Simulation summary

* Ac4RhO7 (C2/m): r²SCAN distance to the convex hull 29 meV/atom, E_coh 6.41 eV atom⁻¹, DOS at the Fermi level 0.14 per eV per atom, bare Sommerfeld coefficient 3.8 mJ/(mol K²), ρ_calc 9.15 g/cm3, formation energy with SOC -3.122 eV atom⁻¹
* RbAg7Br12 (Im-3, No. 204): r²SCAN+rVV10 distance to the convex hull 13 meV/atom, E_coh 2.57 eV atom⁻¹, DOS at the Fermi level 0.82 per eV per atom, bare Sommerfeld coefficient 38.6 mJ/(mol K²), ρ_calc 5.58 g/cm3
* ordered Sr0.75Ca0.25Sn3 (P4/mmm, No. 123): r²SCAN distance to the convex hull 75 meV/atom, E_coh 3.28 eV atom⁻¹, DOS at the Fermi level 0.24 per eV per atom, bare Sommerfeld coefficient 2.24 mJ/(mol K²), ρ_calc 6.41 g/cm3, formation energy with SOC -0.367 eV atom⁻¹
* YPd3Zn2 (P6/mmm, No. 191): r²SCAN distance to the convex hull 62 meV/atom, E_coh 3.91 eV atom⁻¹, DOS at the Fermi level 0.42 per eV per atom, bare Sommerfeld coefficient 5.94 mJ/(mol K²), ρ_calc 8.64 g/cm3
* Hf2ZrIn3 (Cmmm, No. 65): r²SCAN distance to the convex hull 0.0 meV/atom, E_coh 4.59 eV atom⁻¹, DOS at the Fermi level 0.56 per eV per atom, bare Sommerfeld coefficient 7.98 mJ/(mol K²), ρ_calc 10.18 g/cm3, formation energy with SOC -0.322 eV atom⁻¹
* CsKAs2 (Amm2): r²SCAN+rVV10 distance to the convex hull 71 meV/atom, E_coh 2.49 eV atom⁻¹, DOS at the Fermi level 0.32 per eV per atom, bare Sommerfeld coefficient 3.00 mJ/(mol K²), ρ_calc 3.83 g/cm3
* Ba3Ag2Si2 (C2/m): r²SCAN distance to the convex hull 64 meV/atom, E_coh 3.39 eV atom⁻¹, DOS at the Fermi level 0.67 per eV per atom, bare Sommerfeld coefficient 11.06 mJ/(mol K²), ρ_calc 5.15 g/cm3
* Mn4NiAl5 (P4/mmm, No. 123): r²SCAN distance to the convex hull 5 meV/atom, E_coh 3.94 eV atom⁻¹, DOS at the Fermi level 0.38 per eV per atom, bare Sommerfeld coefficient 9.1 mJ/(mol K²), ρ_calc 5.12 g/cm3
* MoICl3 (Cc): r²SCAN+U+rVV10 distance to the convex hull 172 meV/atom, DOS at the Fermi level 0.13 per eV per atom, bare Sommerfeld coefficient 1.50 mJ/(mol K²), ρ_calc 4.03 g/cm3, formation energy with SOC -0.878 eV atom⁻¹
* HfTi5Zn6 (Immm, No. 71): r²SCAN distance to the convex hull 35 meV/atom, E_coh 3.44 eV atom⁻¹, DOS at the Fermi level 0.27 per eV per atom, bare Sommerfeld coefficient 7.7 mJ/(mol K²), ρ_calc 7.15 g/cm3, formation energy with SOC -0.225 eV atom⁻¹
* Ca3MoN3 (Cmcm): r²SCAN distance to the convex hull 0.0 meV/atom, E_coh 4.81 eV atom⁻¹, DOS at the Fermi level 0.05 per eV per atom, bare Sommerfeld coefficient 0.77 mJ/(mol K²), ρ_calc 3.76 g/cm3
* SrPtCuGa2 (P4/nmm, No. 129): r²SCAN distance to the convex hull 17 meV/atom, E_coh 4.06 eV atom⁻¹, DOS at the Fermi level 0.43 per eV per atom, bare Sommerfeld coefficient 5.05 mJ/(mol K²), ρ_calc 8.34 g/cm3, formation energy with SOC -0.640 eV atom⁻¹
* AgCrOF4 (P-1): r²SCAN+U distance to the convex hull 131 meV/atom, DOS at the Fermi level 0.32 per eV per atom, bare Sommerfeld coefficient 5.18 mJ/(mol K²), ρ_calc 4.67 g/cm3
* LiBaTe2 (P4/nmm, No. 129): r²SCAN+rVV10 distance to the convex hull 41 meV/atom, E_coh 3.68 eV atom⁻¹, DOS at the Fermi level 0.12 per eV per atom, bare Sommerfeld coefficient 1.12 mJ/(mol K²), ρ_calc 5.29 g/cm3, formation energy with SOC -1.463 eV atom⁻¹
* Zr2RuZn3 (R-3m): r²SCAN distance to the convex hull 85 meV/atom, E_coh 4.06 eV atom⁻¹, DOS at the Fermi level 0.55 per eV per atom, bare Sommerfeld coefficient 7.86 mJ/(mol K²), ρ_calc 8.13 g/cm3
* bcc Fe: r²SCAN distance to the convex hull 0.0 meV/atom, E_coh 4.66 eV atom⁻¹, DOS at the Fermi level 0.73 per eV per atom, bare Sommerfeld coefficient 1.72 mJ/(mol K²), ρ_calc 7.88 g/cm3; vs experiment: cohesive energy 4.2 eV per atom (bcc), Sommerfeld coefficient 4.89 mJ/(mol K²) (below 10 K, from the heat capacity), density 7.85 g/cm³ (α (bcc))